Calculated properties

We ran r²SCAN on alpha-GeTe (R3m) (+1% uniaxial strain along [11-20]) and found that its mean atomic volume is 28 A^3/atom. When unstrained GeTe (Fm-3m) is measured, the volume is 27.27 Å³/atom (diffraction).

When lithium bismuthate (Pnna, No. 52) is calculated with HSE06, the mean atomic volume is 12 A^3/atom.

When the Co-Ga-In compound Co3Ga2In2 (R-3m, No. 166) (+0.75% equibiaxial strain in (10-10)) is calculated with PET-OMat-S (machine-learned potential), the mean atomic volume is 15 A^3/atom.

When Bi2GeSe4 (R-3m) is calculated with r2SCAN+rVV10, the mean atomic volume is 27 A^3/atom.

We ran r²SCAN on MgZnK2F6 (magnesium zinc potassium fluoride) (Fm-3m, No. 225) and found that its mean atomic volume is 13 A^3/atom.

We ran r²SCAN on SrMg2Rh2B (P4/mmm) and found that its mean atomic volume is 19 A^3/atom.

When Ca2HfSe4 (I4/mmm) is calculated with SevenNet-l3i5 (machine-learned potential), the mean atomic volume is 28 A^3/atom.

We ran r²SCAN on CsAgIrF6 (cesium silver iridium fluoride) (C2, No. 5) and found that its mean atomic volume is 21 A^3/atom.

When MgZn2Te3 (magnesium zinc telluride) (Cmc21, No. 36) is calculated with SevenNet-l3i5 (machine-learned potential), the mean atomic volume is 31 A^3/atom.

We ran Stillinger-Weber (force field) on STe2Zn3 (C222, No. 21) (C222 ordering) (remark: doubtful: it relaxed to a cell whose proportions differ from the given one's by over 8%) and found that its mean atomic volume is 24 A^3/atom.

We ran r²SCAN on Sr2In3Ge (Cm) and found that its mean atomic volume is 29 A^3/atom.

When the Zn-Ni-In compound ZnNi2In (P63/mmc, No. 194) is calculated with SevenNet-0 (machine-learned potential), the mean atomic volume is 15 A^3/atom.

We ran r²SCAN on hexagonal tantalum diboride and found that its mean atomic volume is 9 A^3/atom. Measurements on it find a volume of 8.81 Å³/atom (diffraction).

When Sr3Pd2Au2Ge4 (Immm) is calculated with r²SCAN, the mean atomic volume is 23 A^3/atom.

When the Ca-Ag-In compound CaAgIn6 (Cmmm, No. 65) is calculated with r²SCAN, the mean atomic volume is 25 A^3/atom.

When Ba2Ru3O8 (C2/m) (-2.4% biaxial strain in the (001) plane) is calculated with MACE-MPA-0 (machine-learned potential), the mean atomic volume is 15 A^3/atom.